Simulation summary

When ZnMoN2 [P63mc] (carriers: both) is calculated with HSE06 hybrid DFT, the hole Fermi surface complexity factor (HSE06) is 1, the assured hole Fermi surface complexity factor (HSE06) is 1 and the smallest HSE06-calculated vertical energy distance from the hole band to the next band near the VB edge is 1.33 eV.
When Li3SbSe3 [R3c, #161] is calculated with r2SCAN meta-GGA, the D_calc is 3.91 g/cc, the ΔE vs. competing phases is 13 meV atom⁻¹ and the atomization energy per atom is 3.13 eV atom⁻¹.
When L12 ScAl3 [Pm-3m, #221] (at 2.5 GPa) is calculated with DFT-LDA, the DOS near EF (about ±0.2 eV) is 0.286 states/eV per atom and the average band velocity magnitude at EF is 8.002 10⁵ m/s.
When Sn2As [P-3m1] is calculated with r2SCAN+rVV10, the D_calc is 6.80 g/cc, the ΔE vs. competing phases is 75 meV atom⁻¹, the atomization energy per atom is 3.32 eV atom⁻¹ and the electronic density of states at the Fermi level N(EF) is 0.46 per eV per atom.
When Hf2NbCN2 [P3m1, #156] is calculated with PET-OMat-S (machine-learned potential), the formation energy is -1.37 eV atom⁻¹.
We ran DFT (PBE) on CsBiF6 [R-3, #148] (+1% biaxial strain in the (0001) plane, other dimensions held) and found that its total (electronic + ionic) dielectric constant is 6.1.
When Ti2O3 [Fddd, #70] is calculated with r2SCAN meta-GGA (remark: the magnetic order is undecided), the maximum local magnetic moment is 0.38 μB, the saturation magnetic polarisation Js is 0.15 T, the abs((N_↑ − N_↓)/(N_↑ + N_↓)) at EF is 16 % and the magnetic energy difference ΔE = E_other − EFM (lowest-energy other order) is 0.9 meV per magnetic atom.
When ThIr [Pnma, #62] is calculated with r2SCAN meta-GGA, the D_calc is 14.97 g/cc, the ΔE vs. competing phases is 27 meV atom⁻¹, the atomization energy per atom is 7.60 eV atom⁻¹ and the electronic density of states at the Fermi level N(EF) is 0.57 per eV per atom.
When BN [F-43m] is calculated with DFT (PBE), the theoretical bandgap energy is 4.47 eV. In the lab, it shows a band gap of 6.4 eV (cubic).
When NaSnN [P63mc, #186] is calculated with r2SCAN meta-GGA, the D_calc is 4.95 g/cc, the ΔE vs. competing phases is 1 meV atom⁻¹ and the atomization energy per atom is 3.22 eV atom⁻¹.
When Gd2NiSi2 [Amm2, #38] is calculated with r2SCAN meta-GGA, the volume is 20.1 Å³/atom.
We ran r2SCAN meta-GGA on MgOsB [P6222, #180] (no spin) and found that its volume is 14.0 Å³/atom.
We ran optB88-vdW on rocksalt PbTe and found that its theoretical minimum direct energy gap is 0.916 eV. When it is measured, the smallest direct gap is 0.32 eV (rocksalt, 300 K, direct).
We ran PBEsol+DMFT at 600 K with a fixed double counting on La2Co2I [P63/mmc] (double counting: fixed, kelvin: 600) and found that its magnetic-ion contribution to the states at the poorer edge of the DMFT gap (0 if there is no gap or a wide band sets it) is 0.0 %.
We ran r2SCAN meta-GGA on LiMgVO4 [Imma, #74] and found that its volume is 10.0 Å³/atom. As measured, LiMgVO4 (Cmcm) has a volume of 10.80 Å³/atom (293 K, diffraction).
We ran r2SCAN meta-GGA on TiWTaAl [F-43m, #216] and found that its lowest Γ-point phonon frequency excluding acoustic modes (imaginary reported as negative) is 140.4 cm-1.
We ran r2SCAN meta-GGA on Na3AlP2 [Ibam, #72] and found that its volume is 22.3 Å³/atom. When it is measured, the volume is 22.63 Å³/atom (diffraction).
We ran r2SCAN meta-GGA on Sn3GeSi2N8 [Pm, #6] (at 4 GPa) and found that its maximum first-shell Si–neighbour separation r_max is 1.817 Å and its ΔV/V0 is -2.896 %.
We ran r2SCAN+U on BaCoGeO4 [Cc] and found that its formation energy is -2.19 eV atom⁻¹.
When vacancy-ordered double perovskite Rb2PdCl6 is calculated with HSE06 hybrid DFT, the theoretical bandgap energy is 2.27 eV.
When NaH [P63/mmc, #194] is calculated with r2SCAN meta-GGA, the D_calc is 1.22 g/cc, the ΔE vs. competing phases is 37 meV atom⁻¹ and the atomization energy per atom is 1.96 eV atom⁻¹. As measured, NaH (Fm-3m) has a cohesive energy of 91.7 kcal/mol. As measured, NaH (rock-salt, Fm-3m) has a density of 1.36 g/cm³.
When AuIn2SnP3 [P3m1, #156] is calculated with r2SCAN+rVV10, the volume is 26.6 Å³/atom.
When TaNbN2 [P4/mmm, #123] (on the lattice of TaNbC2) is calculated with vdW-DF-cx, the DOS near EF (about ±0.2 eV) is 0.501 states/eV per atom.
When carobbiite (KF) (+3% biaxial strain in the (001) plane, other dimensions held) is calculated with PW91, the strain-induced change in total energy is 7.802 meV atom⁻¹ and the mean in-plane stress (negative in compression) is 1.888 GPa.